Calculated properties

Cu2ZnSnS4 [I-4] (+2% uniaxial strain along [001]) was studied in SevenNet-l3i5 (machine-learned potential) (remark: without LO-TO splitting), where its highest phonon wavenumber at q = 0 (without LO–TO splitting) equals 314 1/cm. In the lab, unstrained Cu2ZnSnS4 (I-4) shows a highest zone-centre phonon of 352 cm⁻¹ (single crystal, polarised Raman scattering).
Within r²SCAN, GaHf$_{4}$S$_{8}$ [F$\bar{4}$3m] is found to have a 400–700 nm absorption cross section per volume of a sphere in water in the small-particle limit of 4.8 μm²/μm³ and a 700–1350 nm absorption cross section per volume of a sphere in water in the small-particle limit of 23 μm²/μm³.
ordered ScTiSb$_{0.5}$As$_{0.5}$ [I4mm] was studied in r²SCAN, where its highest spin moment in any atom-centred sphere equals 0.71 Bohr magnetons.
Within r²SCAN+D3(BJ), Ge substituting for In (site 1 of 2) in In3Te4 [R-3m] (1 in 12) is found to have a D(E) averaged from about 0.4 eV below to about 0.4 eV above E$_{F}$ of 0.217 states/eV per atom.
Within r²SCAN, Ba$_{5}$Ti$_{2}$N$_{6}$ [P$\bar{1}$] is found to have a Bader volume averaged over Ba sites of 26.1 Å3, a Bader volume averaged over Ti sites of 8.8 Å3 and a Bader volume averaged over N sites of 18.8 Å3.
Within r²SCAN, Ca$_{2}$Ir$_{4}$ZnSi$_{3}$ [P$\bar{4}$m2] is found to have a theoretical band gap with SOC of 0.00 eV.
Ca$_{2}$LaTaO$_{6}$ [C2/m] (strained +3.38% in shear between [100] and [010]) was studied in DD-r²SCANH+SOC, where its theoretical band gap equals 5.96 eV.
Within PBEsol+DMFT, MoPt$_{2}$ [Immm] is found to have a largest persistent d-electron local moment in the paramagnet of 0.137 Bohr magnetons, a highest instantaneous on-site magnetic moment of the d electrons of 1.788 Bohr magnetons and a mass enhancement m*/m of 1.080.